Simulation summary

compound  symmetry  system  functional  remark  result  expt.
rhombohedral KHBr2  R-3m, rhombohedral  -3.6% [1-100] uniaxial strain, lateral dimensions fixed  vdW-DF-cx  -  lowest optical phonon at the zone centre (negative if imaginary) 55.38 cm⁻¹  -
I4/mmm In(101) on Pnma BeAl2O4(101), fit 2  -  -  r2SCAN+rVV10 with HSE06 band edges  this method failed a lab check: a barrier's change between two metals on one substrate  electron barrier 3.59 eV; hole barrier 4.81 eV  -
ZnSnP2(110) on top of Si(110)  -  -  r2SCAN+rVV10  -  work of separation 2.70 J/m²; shortest distance across 2.26 Å; interface dipole -0.19 eV  -
CaCuO2  P4/mmm  u: 14.0, double counting: fixed, bands: pbesol, kelvin: 600  PBEsol+DMFT at 600 K with U = 14 eV and a fixed double counting  -  magnetic ions' share of the states at the poorer edge of the gap by DMFT, taken as 0 if there is no gap or a wide band sets it 0.00 %  -
triclinic silver lead pyrophosphate (Ag2PbP2O7)  P-1, triclinic  -  r²SCAN  -  calculated least direct gap with spin-orbit coupling 2.83 eV  -
monoclinic sodium trisilicate (Na2Si3O7)  P2_1/c, monoclinic  -  r²SCAN  -  elastic constant (C44) 26.3 GPa; elastic constant (C55) 38.5 GPa; elastic constant (C66) 24.8 GPa; elastic constant (C15) 1.9 GPa; elastic constant (C25) -2.3 GPa; elastic constant (C35) -5.0 GPa  -
trigonal Cs3Ag2PbF9  P-3m1, trigonal  -  HSE06  -  calculated band gap 0.0 eV  -
orthorhombic YScPdGa  Amm2, orthorhombic  -  r²SCAN  -  field gradient Vzz (Y) 3.51 ×10²¹ V/m²; field gradient's asymmetry (Y) 0.16; field gradient Vzz (Sc) -1.50 ×10²¹ V/m²; field gradient's asymmetry (Sc) 0.16; quadrupole coupling size (Sc) 7.96 MHz; highest NQR line (Sc) 1.70 MHz  -
Mg4MnSe5  Cm  -  r2SCAN+rVV10  -  elastic constant (C11) 83.2 GPa; elastic constant (C12) 33.1 GPa; elastic constant (C13) 38.9 GPa; elastic constant (C22) 79.0 GPa; elastic constant (C23) 42.6 GPa; elastic constant (C33) 73.5 GPa  -
barite-type europium(II) sulfate  -  -  HSE06  -  electronic permittivity 2.86; refractive index 1.69; birefringence 0.017; reflectance below the gap 0.066; electronic polarisability 7.03 Å³ per formula unit  refractive index 1.67 (BaSO4 type, single crystal, at 589 nm, greatest principal value)
a-Ga75Co25  -  -  r²SCAN  a learned potential made the glass  harmonic heat capacity (100 K) 0.246 J/(g K); harmonic heat capacity (150 K) 0.302 J/(g K); harmonic heat capacity (200 K) 0.329 J/(g K); harmonic heat capacity (250 K) 0.343 J/(g K); harmonic heat capacity (300 K) 0.352 J/(g K); harmonic heat capacity (400 K) 0.360 J/(g K)  -
rhombohedral CaGa2Bi2  R-3m, rhombohedral  -  r2SCAN+rVV10  -  states at the Fermi level 0.052 per eV per atom  -
tetragonal molybdenum trioxide (MoO3)  I4/m, tetragonal  temperature: 300  r2SCAN+U  -  lattice thermal conductivity in its best direction at 300 K by the Boltzmann equation in r2SCAN+U 8.80 W/(m K); mean lattice thermal conductivity with one isotope of each element at 300 K by the Boltzmann equation in r2SCAN+U 4.79 W/(m K); share of the heat-carrying phonons' scattering that is by four-phonon collisions at 300 K by the Boltzmann equation in r2SCAN+U 12.0 %; free path beyond which half of the heat is carried at 300 K by the Boltzmann equation in r2SCAN+U 19.6 nm; lattice thermal conductivity along a at 300 K by the Boltzmann equation in r2SCAN+U 2.71 W/(m K); lattice thermal conductivity along b at 300 K by the Boltzmann equation in r2SCAN+U 2.71 W/(m K)  -
orthorhombic C4H4N2NiO10V4  Cmcm, orthorhombic  -  r2SCAN+rVV10  -  energy above hull 118 meV/atom; cohesive energy 5.58 eV/atom; density 3.04 g/cm³  -
cubic carbon dioxide (CO2)  Fm-3m, cubic  -  r2SCAN+rVV10  -  volume 7 Å³/atom  CO2 (Pa-3): volume 14.82 Å³/atom (150 K, diffraction)
monoclinic KZrO3  C2/m, monoclinic  -  MACE-MPA-0 (machine-learned potential)  -  volume 15 Å³/atom  -